First-principles data

r2SCAN meta-GGA run on TlTbW2O8 (space group C2/c) finished: splitting of the top two valence bands = 0.09 eV
HSE06 hybrid DFT run on KSi2P3 (space group C2/c), Cr_Si, crystallographic site 8f, atomic coordinates (0.22, 0.44, 0.63) finished: (+/0) CTL above the VBM = 0.44 eV, (+/0) CTL below the CBM = 1.24 eV, (0/-) CTL above the VBM = 1.28 eV, (0/-) CTL below the CBM = 0.41 eV
PET-OMat-S (machine-learned potential) run on Ba4Pt2ZnCuSb4 (space group Imm2), -1% uniaxial strain parallel to [001] finished: min. optical phonon freq. at Γ (imag. as negative) = -48.47 1/cm
HSE06 hybrid DFT run on YHCl2 (space group P6_3/mmc) finished: computed electronic band gap = 5.4 eV
r2SCAN meta-GGA run on Ga2Al2PAs3 (space group P3m1), -1% uniaxial strain along [0001] (remark: doubtful) finished: average electron effective mass = 0.16 m_0
r²SCAN+DMFT at 600 K with a fixed double counting run on Mn2Fe3Ga3 (space group Pmmm) finished: share of the density of states projected onto magnetic ions at the poorer gap edge in dynamical mean-field theory (0 if there is no gap or a wide band sets it) = 0.00 %
PET-OMat-S (machine-learned potential) run on TaVPt6 (space group Cmmm), (001) in-plane biaxial strain of +2.4% finished: min. optical phonon freq. at Γ (imag. as negative) = 39.64 1/cm
r2SCAN meta-GGA run on barium cyanamide (space group R-3m) finished: electric field gradient Vzz at Ba = 13.0 ×10²¹ V/m², asymmetry parameter of the electric field gradient at Ba = 0.00, abs(CQ) for Ba = 74.3 MHz, highest Ba NQR frequency = 37.2 MHz, electric field gradient Vzz at C = -4.05 ×10²¹ V/m², asymmetry parameter of the electric field gradient at C = 0.00
r²SCAN+rVV10 run on Tl2AgCuS2 (space group Ibam) finished: E_hull = 31 meV per atom, cohesive energy per atom = 3.32 eV/atom, mass per unit volume = 8.18 g/cc, ΔEf with SOC = -0.247 eV/atom
DFT (PBEsol) run on In5SnSb3Te (space group P1), -3.6% uniaxial strain parallel to [010] finished: strain energy per atom = 6.729 meV per atom, uniaxial stress (+ tensile, − compressive) = -1.703 GPa
r2SCAN meta-GGA run on Y2Co3AlGe4 (space group P-4m2) finished: ⟨V_Bader⟩(Y) = 15.0 Å³, ⟨V_Bader⟩(Co) = 14.9 Å³, ⟨V_Bader⟩(Al) = 8.5 Å³, ⟨V_Bader⟩(Ge) = 20.0 Å³
r²SCAN + spin-orbit coupling run on Ca3GeN3 (space group R-3) (remark: The undoped crystal's own electrons and holes change the coefficient by 10 μV/K or more up to 10¹⁸ per cm³ at 600 K and up to 10¹⁹ at 900 K, and the second set's often at heavier doping and lower temperature too. Those values, of which some even have their sign reversed, hang on the gap, and on giving electrons and holes the same relaxation time. r2SCAN usually makes a gap too narrow. HSE06 gives these bands a gap of 1.26 eV) finished: thermoelectric power of the undoped crystal parallel to the a axis at 600 K = -469 μV/K, thermoelectric power of the undoped crystal parallel to the a axis at 900 K = -329 μV/K, intrinsic Scc(600 K) = 242 μV/K, intrinsic Scc(900 K) = 109 μV/K
r2SCAN meta-GGA run on ZrGeO4 (space group I41/a) finished: orientationally averaged static dielectric constant ε(0) = 17.1, average polar optical phonon energy ħω_po = 75 meV, average phonon energy = 52 meV
r²SCAN+rVV10 run on Ge4Te9 (space group Pca21) finished: hole density-of-states effective mass = 1.6 m_0, effective density of states at the valence band edge at room temperature = 5.2e+19 cm⁻³, splitting of the top two valence bands = 0.00 eV
Hartree-Fock run on gamma-germanium(IV) nitride (space group Fd-3m), +1% uniaxial strain parallel to [001] (remark: without LO-TO splitting) finished: maximum zone-center phonon frequency (no LO-TO splitting) = 975 1/cm [experiment: unstrained Ge3N4 (Fd-3m): highest zone-centre phonon 854 cm⁻¹ (polycrystal, Raman)]
HSE06 hybrid DFT run on (101) barium manganese arsenide surface (space group I4/mmm), terminated by a half layer of Ba over Mn, from the bulk band edges finished: surface IP = 2.8 eV